Computed values

compound  space group  case  functional  result  measured
YAsO4  I41/a  on the lattice of ScAsO4  DFT (PBEsol)  wavenumber of the lowest-lying optical phonon at the Brillouin zone centre (negative if imaginary) 150.2 1/cm  -
anatase TiO2  I41/amd  +2% biaxial strain in the (100) plane  DFT (PBEsol)  wavenumber of the lowest-lying optical phonon at the Brillouin zone centre (negative if imaginary) 99.65 1/cm; lattice thermal conductivity (κxx + κyy + κzz)/3 at 300 K 7.550 W/(m·K); lattice thermal conductivity perpendicular to the c axis at 300 K 9.077 W/(m·K); lattice thermal conductivity κL along c at 300 K 4.497 W/(m·K); lattice thermal conductivity (κxx + κyy + κzz)/3 at 300 K with one isotope per element 7.568 W/(m·K)  TiO2 (I41/amd): thermal conductivity = 13.9 W/(m K) (film, 345 nm, in the basal plane, 295 K, beam-offset time-domain thermoreflectance), thermal conductivity = 4.3 W/(m K) (film, 345 nm, along c, 295 K, time-domain thermoreflectance); TiO2 (anatase, I41/amd): thermal conductivity = 5.7 W/(m K) (300 nm polycrystalline sputtered film, through-thickness, electrical conductivity below 3 S/m, pulsed light heating thermoreflectance)